DFT results

Task: estimate the GGA-PBEsol result for alpha-MoB.
Answer: volume 10.2 Å³ per atom
In experiments on it, the volume is 10.23 Å³/atom (diffraction).

Task: estimate the r²SCAN result for cubic Na6Sn2B4O16S [Fd-3, no. 203].
Answer: volume 11.9 Å³ per atom